{"formula": "hexagonal ThRhSn", "sg": "P-62m, #189", "xc": "r²SCAN", "reflectance (450 nm) [%]": 50, "reflectance (550 nm) [%]": 48, "reflectance (633 nm) [%]": 54, "reflectance (650 nm) [%]": 54}
{"formula": "SmCo3B2", "sg": "P6/mmm", "case": "-2.4% uniaxial strain along [0001]", "xc": "PET-OMat-S (machine-learned potential)", "energy relative to the unstrained cell [meV/atom]": 2.610, "uniaxial stress, positive in tension [GPa]": -3.182}
{"formula": "tetragonal MgGa2SiN4", "sg": "I-42m, #121", "xc": "HSE06", "calculated band gap [eV]": 4.2}
{"formula": "In2AlCrS6", "sg": "C2/c", "xc": "r²SCAN", "Neel temperature [K]": 27, "mean field temperature [K]": 81, "Curie Weiss temperature [K]": 70, "magnon bandwidth [meV]": 28, "fastest magnon speed [km/s]": 1.7, "slowest magnon speed [km/s]": 0.80}
{"formula": "Rb2AgTaS4", "sg": "Fddd", "case": "(010) surface, 10.1 Å film", "xc": "HSE06", "surface energy [J/m2]": 0.2}
{"formula": "AlTaW2O8", "sg": "P2/c", "xc": "r2SCAN+U", "energy above hull [meV/atom]": 53, "density [g/cm³]": 8.96}
{"formula": "orthorhombic BiIn2UO8", "sg": "Cmmm, #65", "xc": "r²SCAN", "states at Fermi level with spin-orbit coupling [per eV per atom]": 0.10}
{"formula": "amorphous As29Sb33S38 (at.%)", "xc": "r2SCAN+rVV10", "remark": "a learned potential made the glass", "electronic dielectric constant": 11.5, "static dielectric constant": 23.7}
{"formula": "triclinic CsReH2Cl8", "sg": "P-1, #2", "xc": "r2SCAN+rVV10", "nearest neighbours (H–Cl) [Å]": 1.31, "nearest neighbours (Re–Cl) [Å]": 2.30, "nearest neighbours (Cs–Cl) [Å]": 3.55}
{"formula": "tetragonal RbPb2Br5", "sg": "I4/mcm, #140", "case": "neutral Pb monovacancy, 32-atom host supercell", "xc": "DD-RSH-CAM", "calculated widest gap near the Fermi level [eV]": 3.120, "calculated gap between filled and empty levels [eV]": 3.120, "lab value": "undoped RbPb2Br5 (tetragonal layered, I4/mcm): optical gap = 3.51 eV (powder, optical absorption spectroscopy)"}
{"formula": "12R-lead(II) iodide", "xc": "r2SCAN+rVV10", "electron mass (in the ab plane) [m_e]": 0.27, "electron mass (along c) [m_e]": 2.1}
{"formula": "Ibam Ba2ZnSb2(010) on I4/mmm CsAuCl3(112)", "xc": "r2SCAN+rVV10", "work of separation [J/m²]": 0.81, "shortest distance across [Å]": 2.99, "interface dipole [eV]": -2.88}
{"formula": "tetragonal HfZrPd2Cu2Ga2", "sg": "P-4m2, #115", "xc": "r²SCAN", "highest NQR line (Cu) [MHz]": 1.31}
{"formula": "Au3TaSeTe3", "sg": "R3m", "xc": "LDA", "calculated smallest direct gap [eV]": 1.192}
{"formula": "tetragonal YCu2Si2", "sg": "I4/mmm, #139", "case": "(101) surface plane, outermost layer a half-occupied layer of Y, subsurface Cu", "xc": "r²SCAN", "work function [eV]": 3.1}
{"formula": "orthorhombic ordered BaSn0.5Ge0.5", "sg": "Amm2, #38", "xc": "r²SCAN", "states at Fermi level with spin-orbit coupling [per eV per atom]": 0.25}